First-principles data

When tetragonal Sr₃Sc₂O₅Se in P4/mmm (fixed Sr₃Sc₂O₅Te cell) is calculated with N12, the lowest optical phonon frequency at Γ (imaginary shown as negative) is -42.17 cm⁻¹, the one-third of the trace of the high-frequency dielectric tensor is 4.752, the n_avg (long-wavelength limit, mean over directions) is 2.180 and the linear birefringence (e-ray index minus o-ray index) is -0.010.

When Ba4NiRe2O12 in R-3m is calculated with r2SCAN+U, the size of the spin moment per nickel atom with spin-orbit interaction included is 1.73 μ_B and the total spin moment M_spin with spin–orbit coupling (SOC) is 2.00 μB per formula unit.

When tetragonal La₂Pd₄GaGe₃ in P-4m2 is calculated with r2SCAN meta-GGA, the ⟨q_Bader⟩(La) is 1.61 e, the ⟨q_Bader⟩(Pd) is -0.78 e, the ⟨q_Bader⟩(Ga) is 0.21 e and the ⟨q_Bader⟩(Ge) is -0.10 e.

When P_Se in tetragonal MgAl₂Se₄ in I-42m (sublattice concentration 1/20) is calculated with PBEsol+SOC, the total magnetization of the cell is 0.996 μ_B, the maximum site-projected spin moment is 0.312 μ_B and the maximum on-site orbital magnetic moment (absolute value) is 0.002 μ_B.

We ran BEEF-vdW on the (11-20) beta-HCoO₂ surface (11.4 Å thick layer) and found that its workfunction is 5.51 eV.

We ran r2SCAN with HSE06 band edges on Zr3Nb on amorphous ZrO2 (remark: a learned potential made the glass; doubtful) and found that its Schottky barrier to the valence band is 4.11 eV.

When BaCr2S4 in Pmmn is calculated with r2SCAN meta-GGA, the E above hull is 0.0 meV per atom, the energy of cohesion is 4.45 eV per atom and the mass density is 3.85 g/cm3.

When cubic MnFe₇ in Fm-3m is calculated with r2SCAN meta-GGA (remark: doubtful: two programs disagree under PBEsol), the density of electronic states g(E) within roughly 0.2 eV on either side of the Fermi level is 0.739 states/eV per atom and the electron spin polarization in an energy window around EF is -62.95 %.

We ran r2SCAN meta-GGA on tetragonal ScRu₂Al₂ in P4/mbm and found that its imaginary dielectric function ε2 (interband only) at 0.5 eV is 59, its imaginary dielectric function ε2 (interband only) at 0.75 eV is 31, its imaginary dielectric function ε2 (interband only) at 1 eV is 38, its imaginary dielectric function ε2 (interband only) at 1.25 eV is 25, its imaginary dielectric function ε2 (interband only) at 1.5 eV is 21 and its imaginary dielectric function ε2 (interband only) at 2 eV is 17.

Experimentally, AlN (F-43m) has a smallest direct gap of 5.93 eV (film, spectroscopic ellipsometry). We ran evGW0 from r2SCAN on zinc-blende AlN and found that its Eg^dir (evGW₀) is 6.50 eV.

When CuMn5Te8 in F-43m (double counting: fixed, kelvin: 600) is calculated with r2SCAN+DMFT at 600 K with a fixed double counting, the magnetic-ion contribution to the states at the poorer edge of the DMFT gap (0 if there is no gap or a wide band sets it) is 0.00 %.

When tetragonal LaPtAlSi₂ in I4mm is calculated with r2SCAN meta-GGA, the nearest-neighbour Pt–Si distance is 2.44 Å, the nearest-neighbour Pt–Al distance is 2.48 Å and the nearest-neighbour La–Al distance is 3.25 Å.

When a small electron polaron in cubic TaRuAs in F-43m is calculated with r2SCAN meta-GGA (remark: no self-trapped carrier was found), the polaron binding energy is 0.00 eV.

We ran r2SCAN meta-GGA on RbB4CN3 in Cmcm and found that its E_f is -1.01 eV per atom.

We ran r2SCAN with spin–orbit coupling on orthorhombic CaSn₄Se₅ in Immm (remark: The undoped crystal's own electrons and holes change the coefficient by 10 μV/K or more up to 10¹⁸ per cm³ at 300 K, up to 10¹⁹ at 600 K and up to 10¹⁹ at 900 K, and the second set's often at heavier doping and lower temperature too. Those values hang on the gap, and on giving electrons and holes the same relaxation time. r2SCAN usually makes a gap too narrow. HSE06 gives these bands a gap of 0.23 eV) and found that its Seebeck coefficient along a at zero doping and T = 300 K is 129 uV/K, its Seebeck coefficient along a at zero doping and T = 600 K is 66 uV/K, its Seebeck coefficient along a at zero doping and T = 900 K is 45 uV/K, its intrinsic Seebeck coefficient along the b axis at room temperature is 60 uV/K, its intrinsic Seebeck coefficient along the b axis at 600 K is 55 uV/K and its intrinsic Seebeck coefficient along the b axis at 900 K is 58 uV/K.

We ran r2SCAN shifted to the HSE06 gap with spin–orbit coupling on monoclinic BiInS in C2/m and found that its long-wavelength refractive index is 3.53, its electronic part of the relative permittivity (εel) is 12.4, its index of refraction n for 589 nm light is 3.63, its birefringence Δn at long wavelengths is 0.806, its birefringence value (Δn) at λ = 589 nm is 0.652 and its direct-transition absorption onset at α = 1 × 10⁴ cm⁻¹ is 0.61 eV.

When tetragonal Sc₆InAgZn₄ in I4/mmm is calculated with DFT (PBEsol), the E_f is -0.39 eV per atom.

When the (111) tetragonal ThB₂C₂ surface in P4/mbm is calculated with r2SCAN meta-GGA, the workfunction is 2.85 eV.

We ran r2SCAN+rVV10 on tetragonal MgBeSn₂As₄ in I-4 and found that its calculated smallest direct band-gap energy Eg,dir is 0.92 eV and its calculated Eg (with SOC) is 0.82 eV.

When monoclinic FeV₂Te₄ in C2/m is calculated with r2SCAN meta-GGA, the ⟨q_Bader⟩(Fe) is 0.74 e, the ⟨q_Bader⟩(V) is 1.12 e and the ⟨q_Bader⟩(Te) is -0.75 e.

We ran r2SCAN+rVV10 on tetragonal SrLa₂GeN in P4/mmm and found that its unscreened Drude plasma energy is 3.39 eV, its minimum unscreened ħω_p over polarizations is 3.06 eV, its lowest plasmon energy is 11.55 eV, its opaque-surface solar absorptance α_sol is 57 %, its luminous transmittance T_lum for a 10 nm thin film is 35 % and its hyperbolic bandwidth is 0.00 eV.

When SrPb2SnO in P4/mmm (on the lattice of Ba2SrSnO) is calculated with r2SCAN meta-GGA (remark: without LO-TO splitting), the highest phonon wavenumber at q = 0 (without LO–TO splitting) is 185 cm⁻¹.

We ran HSE06 hybrid DFT on the (201) surface of SrTa2O6 in Pnma (ending in 2 O over SrO2, from the bulk band edges) and found that its conduction band minimum below the vacuum level is 2.35 eV.

When tetragonal Fe₂InSi in P4/mmm (ferromagnetic) is calculated with TM, the density of electronic states g(E) within roughly 0.4 eV on either side of the Fermi level is 0.904 states/eV per atom, the electron spin polarization in an energy window around EF is -43.07 % and the maximum site-projected spin moment is 0.807 μ_B.